Task: estimate the DFT (r2SCAN) result for trigonal NdPmO2S (P3m1).
Answer: electron effective mass in the ab plane 0.60 mₑ and c-axis electron effective mass 0.84 mₑ

Q: What does DD-r2SCANH give for Tl2Cu2SnS4 (Ibam) (on the r2SCAN structure) (remark: without spin–orbit coupling, which may invert its bands)?
A: The calculated band gap Eg is 1.04 eV.
In experiments on it, the band gap is 1.4 eV (powder).

Q: What does DFT (r2SCAN) give for La4RuRh (C2/c)?
A: The unscreened Drude plasma frequency ħω_p is 3.09 eV, the minimum principal-axis bare plasma energy ħω_p,min is 2.12 eV, the position of the lowest plasmon resonance is 10.97 eV, the plasmonic FOM (−Re ε/Im ε) at 633 nm is 0.04, the solar absorptance of an opaque sample is 44 % and the visible light transmittance of a 10 nm film is 28 %.

Task: estimate the DFT (r2SCAN) result for orthorhombic La2CuGa (Pmmn).
Answer: atomic volume 24.9 Å³ per atom

Task: estimate the DFT (r2SCAN) result for tetragonal Ba2Au3Ga4Sb (P-4m2).
Answer: DOS at EF 0.33 per eV per atom

Q: What does DFT (r2SCAN) give for tetragonal RhPt2Cu (P4/mmm)?
A: The average Bader charge of Rh is 0.10 e, the average Bader charge of Pt is -0.27 e and the average Bader charge of Cu is 0.45 e.

Q: What does DFT (r2SCAN) give for FePd8Zn2 (Immm)?
A: The product of resistivity and electron mean free path along the least favourable axis is 16.7 ×10⁻¹⁶ Ω m² and the spin polarization P of the electric current is 22 %.

Q: What does r2SCAN+rVV10 give for monoclinic C8H12N2NiO4S2 (P21)?
A: The magnetic moment on the nickel atom is 1.64 μB.